First-principles data

formula, symmetry, system, lab value, theory, remark, low-frequency dielectric constant
Sr₄Ti₃O₁₀, No. 139, -0.8% isotropic strain within the (110) plane, "unstrained Sr4Ti3O10 (Ruddlesden-Popper n=3, I4/mmm): static permittivity 76.1 (ceramic, 300 K, dielectric measurement)", r²SCAN, -, 341
GaAl3O6, R-3, -, -, r²SCAN, -, 11
wadsleyite (Mg₂SiO₄), No. 74, -, "Mg2SiO4 (forsterite, Pnma): static permittivity 6.5 (commercial forsterite ceramic)", r²SCAN, -, 8
RbScCr₂O₈, No. 12, -, -, r²SCAN, -, 9
Be₃HgTe₄, No. 215, -, -, GGA-PBEsol, doubtful, 12
SiN₂, No. 205, +1.5% axial strain in the [110] direction, -, r2SCAN+D3(BJ), -, 11
KScSe₂, No. 166, -, -, r2SCAN+D3(BJ)-ATM, -, 13
CoRuF₆, No. 148, -, -, r2SCAN+U and HSE06, -, 6